DFT results

Formula	Space group	Case	Theory	Remark	Result	observed
Cu2GeO3	Imm2	-	r2SCAN+SOC	The undoped crystal's own electrons and holes change the coefficient by 10 μV/K or more up to 10²⁰ per cm³ at 300 K, up to 10²¹ at 600 K and up to 10²¹ at 900 K, and the second set's often at heavier doping and lower temperature too. Those values, of which some even have their sign reversed, hang on the gap, and on giving electrons and holes the same relaxation time. r2SCAN can close a real gap. HSE06 gives these bands a gap of 1.30 eV	Seebeck tensor component Scc at 300 K without doping -70 μV K⁻¹; Seebeck tensor component Scc at 600 K without doping -82 μV K⁻¹; Seebeck tensor component Scc at 900 K without doping -94 μV K⁻¹	-
trigonal TlNiGaF6	#149	neutral oxygen in an interstitial position (O_i), calculated in a cell of 27 atoms	BEEF-vdW	-	net spin magnetic moment per cell 5.996 μ_B; max. atomic spin moment ms 1.695 μ_B	-
(100)-oriented orthorhombic CdHgSSe surface	#31	thickness t = 4.2 Å	PBEsol	-	surface electron affinity 3.97 eV	-
monoclinic In2Se5	#9	-	LDA	-	electron effective mass 0.25 mₑ	-
tetragonal PbSnZnS3	#107	-	HSEsol+SOC	-	calculated minimum direct band gap 1.102 eV	-
cubic Ba2CoWO6	#225	-	r2SCAN+U	-	modulus of elasticity in shear 68 GPa; E-modulus 175 GPa	-
tetragonal Na4OBr2	#139	-	HSE06	-	atomic volume 21.8 Å³ per atom	volume = 21.77 Å³/atom (diffraction)
cubic TiNbCrMn	#216	-	r²SCAN	-	real permittivity ε′ at 633 nm 15; ε2 at 633 nm 28	-
orthorhombic CoPt3	#65	-	r²SCAN	-	E_form -0.11 eV atom⁻¹	-
GaN covered by amorphous Ta0.8Al0.2O2.3	-	-	r2SCAN with hybrid band edges	a learned potential made the glass	valence-band offset ΔEv (hole barrier) 1.07 eV	-
IrGa/4H-SiC(000-1) interface	-	-	r2SCAN with HSE06 band edges	this method failed its lab check	n-type barrier height 1.22 eV; p-type barrier height 1.91 eV	-
cubic Cs2MgGeCl6	#225	-	PET-MAD-S 1.6 (machine-learned potential)	-	lowest zone-centre optic mode frequency (negative when imaginary) 52.58 cm-1	-
tetragonal NbTaW2Mo4	#123	-	rSCAN	-	density of states N(E) averaged over approximately EF ± 0.2 eV 0.441 states/eV per atom	-
rhombohedral BaPbI	#166	uniaxial strain ∥ [11-20]: +3%	r2SCAN+D3(BJ)	-	atomic volume 44.1 Å³ per atom	-
tetragonal Rb3Pd2F7	#139	-	r²SCAN	-	distance to the convex hull 7 meV/atom; atomization energy per atom 3.66 eV atom⁻¹; density ρ 4.83 g/cm³	-
α-P4S4	-	-	r2SCAN+rVV10	-	bulk elastic modulus 13 GPa	-
1T-HfS2	P-3m1	Se substituting for S, 1 in 18	LDA	-	calculated widest band gap in the vicinity of the Fermi level 1.008 eV; calculated occupied-unoccupied gap 1.008 eV	undoped HfS2 (P-3m1): band gap = 1.96 eV (indirect)
trigonal BaAgInF6	#149	-	HSE06	-	electronic contribution to the dielectric constant 2.14; n 1.46; optical birefringence 0.030; below-bandgap Fresnel reflectance 0.036; electronic polarizability 11.0 Å³ per formula unit	-
hexagonal YMgAl	#189	-	r2SCAN+SOC	The undoped crystal's own electrons and holes change the coefficient by 10 μV/K or more up to 10²¹ per cm³ at 300 K, up to 10²¹ at 600 K and up to 10²¹ at 900 K, and the second set's often at heavier doping and lower temperature too. Those values, of which some even have their sign reversed, hang on the overlap, and on giving electrons and holes the same relaxation time. r2SCAN can close a real gap. HSE06 gives these bands no gap	intrinsic electrical conductivity divided by the relaxation time at 300 K 67 ×10¹⁸ per Ω m s; intrinsic electrical conductivity divided by the relaxation time at 600 K 69 ×10¹⁸ per Ω m s; intrinsic electrical conductivity divided by the relaxation time at 900 K 74 ×10¹⁸ per Ω m s	-
orthorhombic RbReCl4	#63	-	r2SCAN+rVV10 shifted to the HSE06 gap	-	static index of refraction (electronic only) 2.25; electronic contribution to the dielectric constant 5.08; refractive index at 589 nm 1.84; static electronic birefringence 0.154; Δn(589 nm) 0.834; direct absorption onset at α = 1 μm⁻¹ 1.67 eV	-
cubic Ba3SrO4	#221	-	HSE06	-	electronic contribution to the dielectric constant 3.61; n 1.90; optical birefringence 0.000; below-bandgap Fresnel reflectance 0.096; electronic polarizability 18.1 Å³ per formula unit	-
orthorhombic Mn2CoSi3	#65	uniaxial strain ∥ [100]: +4.5%	r²SCAN	-	unit-cell parameter a 5.156 angstrom; lattice parameter b 8.164 angstrom; length of lattice vector c 3.913 angstrom; density ρ 5.103 g/cm³; average nearest-neighbor distance ⟨dNN⟩ 2.409 angstrom; minimum distance from Co to its nearest neighbors 2.404 angstrom	-
Pd(111) on top of AgI(111)A, fit 3	-	-	r2SCAN+rVV10	this method failed a lab check: work of separation	work of separation (WoS) 1.02 J m⁻²	-
tetragonal Sr2Cu2TeSF2	#99	-	r²SCAN	-	distance to the convex hull 39 meV/atom; atomization energy per atom 4.49 eV atom⁻¹; density ρ 5.54 g/cm³; SOC-corrected formation energy -2.192 eV atom⁻¹	-